Computed values

trigonal Pt4Cu3AgBi8 in P-3m1, No. 164
functional: PET-MAD-S 1.6 (machine-learned potential)
modulus of rigidity (Hill average): 26.85 GPa
aggregate Young's modulus Y (VRH): 72.39 GPa
elastic constant C11: 113.3 GPa
elastic constant C12: 64.03 GPa
elastic constant C13: 55.58 GPa
elastic constant C33: 140.6 GPa

monoclinic Ba6Se3I2 in C2/m, No. 12
functional: r2SCAN+rVV10
closest Ba–Se contact distance: 3.23 angstrom
closest Ba–I contact distance: 3.51 angstrom

BaGeSi3O9 in P-6c2, O vacancy, site 6k at 0.41 0.26 0.25, in the growth that favours it most
functional: r2SCAN with HSE06 band edges
remark: further charges may be stable
formation energy (charge +1, Fermi level at VBM): 0.59 eV
formation energy (charge 0, Fermi level at VBM): 3.14 eV

monoclinic Ba3P2Se8 in P2_1/c, No. 14, As substituting for Se, site 4e at 0.12 0.55 0.15
functional: DD-RSH-CAM
transition level ε(0/-) measured from the VBM: 1.22 eV
transition level ε(0/-) measured down from the CBM: 1.23 eV

Ca6Pd5In in Immm
functional: r2SCAN
closest Ca–Pd contact distance: 3.01 angstrom
closest Ca–In contact distance: 3.17 angstrom

AgSc(SO4)2 in C2/m, electrons
functional: r2SCAN with spin–orbit coupling
thermoelectric power (TEP) at 300 K with doping of 1e+18 per cubic centimetre: -669 μV/K
thermoelectric power (TEP) at 300 K with doping of 1e+19 per cubic centimetre: -471 μV/K
thermoelectric power (TEP) at 300 K with doping of 1e+20 per cubic centimetre: -278 μV/K
thermoelectric power (TEP) at 300 K with doping of 1e+21 per cubic centimetre: -113 μV/K

Si, complex formed by a S substitutional and a C substitutional
functional: HSE06
magnetic moment (q = +1): 1 Bohr magnetons
magnetic moment (q = 0): 0 Bohr magnetons

orthorhombic SrAg in Pnma, No. 62
functional: r2SCAN
TCR at 300 K: 0.34 % per K
electrical resistivity at 77 K: 4.2 micro-ohm cm
resistivity of a 8 nm nanowire along the most favorable of the three axes at 300 K: 28 micro-ohm cm
current-weighted carrier mean free path ℓ (300 K): 12 nm
Drude momentum relaxation time at 300 K: 21 fs
electronic thermal conductivity κe at 300 K estimated using the Wiedemann-Franz law: 38 W/(m·K)

orthorhombic ordered Rb0.5K0.5C in Pnma, No. 62
functional: HSE06
calculated VBM–CBM gap: 5.03 eV

zinc blende MgS
functional: PBEsol
mean atomic volume: 22.5 Å³ per atom
experiment: MgS (Fm-3m): volume = 17.61 Å³/atom (diffraction)

triclinic BaSrLaWO6 in P-1, No. 2
functional: r2SCAN+U
energy above the convex hull: 78 meV atom⁻¹
volumetric mass density: 6.87 g/cm3

Mn2FeZn in P4mm
functional: r2SCAN
modulus of rigidity (G): 63.5 GPa
E-modulus: 154 GPa
transverse contraction ratio: 0.21
volumetric mass density: 7.06 g/cm3
B: 89.6 GPa
universal anisotropy index (5G_V/GR + KV/KR − 6): 1.6

Sr2MgCu2 in Immm
functional: r2SCAN
CIELAB lightness L*: 86
CIELAB a*: -2
b*: 8
CIELAB chroma: 8

monoclinic Pb2P2S6 in P2_1/c, No. 14
functional: r2SCAN
enthalpy of formation: -0.55 eV/atom

cubic La3Ti4O12 in Im-3, No. 204
functional: r2SCAN
volumetric mass density: 5.60 g/cm3
energy relative to competing phases: 23 meV atom⁻¹
atomization energy per atom: 6.96 eV/atom
density of states at the Fermi energy: 0.23 per eV per atom

orthorhombic CsAg2Cl3 in Immm, No. 71
functional: PBEsol
enthalpy of formation: -0.99 eV/atom

ScNiGa in P-62m
functional: SCAN
DOS within ~0.2 eV of EF: 0.682 states/eV per atom

monoclinic Sc5As2(100) slab in C2/c, No. 15
functional: r2SCAN
surface formation energy: 1.19 J m-2

monoclinic Pd3AuB in C2/m, No. 12
functional: r2SCAN
boron electric field gradient (Vzz): -0.58 ×10²¹ V/m²
EFG asymmetry parameter η at the B site: 0.09
magnitude of the B quadrupole coupling constant: 0.573 MHz
highest zero-field quadrupole resonance frequency of the B nuclei: 0.287 MHz

cubic Sr2UNiO6 in Fm-3m, No. 225
functional: PBEsol
remark: doubtful
reciprocal of the direction-averaged inverse hole effective mass: 2.139 m0

In2Ga3Sb5 in I-4m2
functional: PET-MAD-S 1.6 (machine-learned potential)
lowest optical phonon frequency at Γ (imaginary shown as negative): 38.47 cm-1

orthorhombic Cu3NbTe2S2 in Cmm2, No. 35
functional: r2SCAN
remark: signs depend on the cell's orientation
EO coefficient r51: -1.81 pm/V
EO coefficient r33: 1.56 pm/V
EO coefficient r13: -1.07 pm/V
EO coefficient r23: 0.42 pm/V
EO coefficient r42: 0.30 pm/V

orthorhombic K3SbS4, at 300 K
functional: r2SCAN+rVV10
median phonon MFP for thermal transport: 1.5 nm
median speed of heat-carrying phonons: 1.4 km/s
median τ of heat-carrying phonons: 1.2 ps

RuAsTe in P21/c, at 300 K
functional: r2SCAN
phonon frequency below which 50% of the heat is carried for a grain size of 100 nm: 93 cm-1
phonon frequency below which 90% of the heat is carried for a grain size of 100 nm: 179 cm-1